## Mo3MnB4 (Pm, No. 6)
r2SCAN results
number of 4d electrons per molybdenum atom in filled states: 5.1
molybdenum 4d band centre (filled states only, Fermi level at zero): -3.61 eV
number of 3d electrons per manganese atom in filled states: 5.6
manganese 3d band centre (filled states only, Fermi level at zero): -2.90 eV
number of 2p electrons per boron atom in filled states: 2.5
boron 2p band centre (filled states only, Fermi level at zero): -5.19 eV

## PtMoTe4 (P2_1/m, No. 11)
r2SCAN+rVV10 results
average volume per atom: 25.9 Å3/atom

## TaCoB (P2_1/m, No. 11)
r2SCAN results
number of 5d electrons per tantalum atom in filled states: 3.9
tantalum 5d band centre (filled states only, Fermi level at zero): -3.30 eV
number of 3d electrons per cobalt atom in filled states: 7.8
cobalt 3d band centre (filled states only, Fermi level at zero): -2.37 eV
number of 2p electrons per boron atom in filled states: 2.7
boron 2p band centre (filled states only, Fermi level at zero): -3.90 eV

## BaIn2Sn2Sb2 (R-3m)
r2SCAN results
average volume per atom: 35.8 Å3/atom

## Ag2CdSiS4 (Pmn21), electrons
HSE06 + SOC results
(S²σ/τ)_max at T = 300 K: 1.9 ×10¹⁰ W/(m K² s)
(S²σ/τ)_max at T = 600 K: 5.3 ×10¹⁰ W/(m K² s)
(S²σ/τ)_max at T = 900 K: 9.4 ×10¹⁰ W/(m K² s)

## SrNd2Al2O7 (I4/mmm)
HSE06 results
remark: 4f levels left out
theoretical direct band gap: 5.18 eV

## TaAu (P21/m), on the lattice of VAu
BEEF-vdW results
remark: doubtful
near-Fermi-level density of states (DOS, window half-width ≈ 0.2 eV): 0.698 states/eV per atom

## InI2Br (P-1, No. 2)
r2SCAN+rVV10 results
enthalpy of formation: -0.74 eV/atom

## monoclinic InGa3N4(010) [wurtzite (11-20)]/orthorhombic P(010) junction
r2SCAN+rVV10 with HSE06 band edges results
barrier height for holes going from InGa3N4 to P: -1.61 eV
barrier height for electrons going from P to InGa3N4: 0.18 eV

## Cd2Hg2SiGeSe8 (C2)
PBEsol results
theoretical bandgap: 0.83 eV

## dolomite-type SrSn(BO3)2 (R-3, No. 148), conduction electrons
HSE06 + SOC results
Seebeck coefficient S at T = 900 K and doping concentration 1e+18 cm⁻³: -593 uV/K
Seebeck coefficient S at T = 900 K and doping concentration 1e+19 cm⁻³: -396 uV/K
Seebeck coefficient S at T = 900 K and doping concentration 1e+20 cm⁻³: -209 uV/K
Seebeck coefficient S at T = 900 K and doping concentration 1e+21 cm⁻³: -76 uV/K

## Na2LiZnCl5 (Cmc2_1, No. 36)
r2SCAN results
average volume per atom: 21.7 Å3/atom

## C6H3OP (Pnma, No. 62)
r2SCAN+rVV10 results
average volume per atom: 13.5 Å3/atom
expt.: volume = 14.24 Å³/atom (100 K, diffraction)

## Ba2GaGe3 (Fmmm, No. 69)
r2SCAN results
bare plasma frequency ωpl: 3.62 eV
root mean square (RMS) electron velocity on the Fermi surface: 5.07 ×10⁵ m/s
ρλ: 20.9 ×10⁻¹⁶ Ω m²
minimum unscreened plasma frequency: 1.89 eV
ħω_p (max): 4.52 eV
figure of merit ρλ along the optimal transport axis: 14.0 ×10⁻¹⁶ Ω m²

## LaCrPoO6 (P-31c, No. 163)
r2SCAN results
mh* (ab plane): 3.6 m_e
effective hole mass along the crystallographic c axis: 15 m_e

## B-type scandia (C2/m, No. 12), substitutional N on the O site, site 2a at 0 0 0
HSE06 results
remark: further charges may be stable
(+3/+2) CTL above the VBM: 1.24 eV
(+3/+2) CTL below the CBM: 3.99 eV
(+2/0) CTL above the VBM: 1.58 eV
(+2/0) CTL below the CBM: 3.65 eV
(0/-1) CTL above the VBM: 1.68 eV
(0/-1) CTL below the CBM: 3.55 eV

## Ba6Pd2Cu (C2/m, No. 12)
r2SCAN+rVV10 results
ρλ product along the least favorable axis: 34.0 ×10⁻¹⁶ Ω m²
spin polarization P of the electric current: 29 %

## KNa2GdI6 (R3)
r2SCAN+rVV10 results
theoretical bandgap: 2.66 eV

## CaV2TeO8 (C2/m, No. 12)
r2SCAN results
E(VB) − E(VB−1): 1.47 eV

## Hf2Al3Ge2 (C2/m, No. 12)
r2SCAN results
Al–Ge nearest-neighbor distance: 2.64 angstrom
Hf–Al nearest-neighbor distance: 2.80 angstrom

## Ba2MgC6O6N6 (R-3, No. 148)
r2SCAN results
band gap pressure coefficient: -0.7 meV/GPa
theoretical ∂Eg/∂(ln V): 0.05 eV
theoretical aV (lowest direct gap): 0.05 eV
modulus of hydrostatic compression: 64.6 GPa

## Co2Ni2Ir (C2/m, No. 12)
r2SCAN results
K0: 239 GPa

## Ag2RuBr6 (R-3, No. 148)
r2SCAN+rVV10 results
average volume per atom: 26.0 Å3/atom

## Ba6Mg7H26 (Immm, No. 71), at 300 K
r2SCAN results
median free path ℓ of the phonons that carry heat: 43 nm
median group velocity of heat-carrying phonons: 2.6 km/s
median τ of heat-carrying phonons: 19 ps

## Sr6Ag2O (P2_1/c, No. 14)
r2SCAN results
Sr–O nearest-neighbor distance: 2.58 angstrom
Sr–Ag nearest-neighbor distance: 3.22 angstrom

## Ba7In3N2 (Cmmm, No. 65)
r2SCAN results
Ba 5d partial density of states at the Fermi level per eV per Ba atom: 0.29
In 5s partial density of states at the Fermi level per eV per In atom: 0.016
In 5p partial density of states at the Fermi level per eV per In atom: 0.79
N 2p partial density of states at the Fermi level per eV per N atom: 0.071

## Rb5UO5 (C2/m)
r2SCAN+U results
net magnetization: 0.00 Bohr magnetons per atom

## Na2MoF8 (P1)
r2SCAN results
enthalpy of formation: -2.82 eV/atom

## Ga2Sn (I4/mmm, No. 139)
r2SCAN results
unscreened Drude plasma energy: 11.39 eV
unscreened plasma energy (minimum over polarisation directions): 10.14 eV
lowest volume plasmon energy Ep: 13.50 eV
−Re(ε)/Im(ε) at a wavelength of 633 nm: 2.5
absorptance averaged over the solar spectrum in the opaque limit: 9 %
VLT (10 nm film): 9 %

## K3Pm3NpS8 (R-3m, No. 166)
r2SCAN+rVV10 results
average volume per atom: 28.6 Å3/atom

## Sr4MoO6 (C2/c, No. 15)
r2SCAN+U results
O a-axis RMS displacement at 298 K: 0.085 angstrom
root mean square displacement (RMSD) of O along the crystallographic b axis at 298 K: 0.092 angstrom
square root of the c-axis mean-square displacement (MSD) of O at 298 K: 0.090 angstrom

## orthorhombic CaVO3 (Pnma)
derived from the RPA on the spins' coupling (on r2SCAN+U's orbitals) results
ΔE_RPA = E(FM) − E(lowest antiparallel order): 37 meV per magnetic atom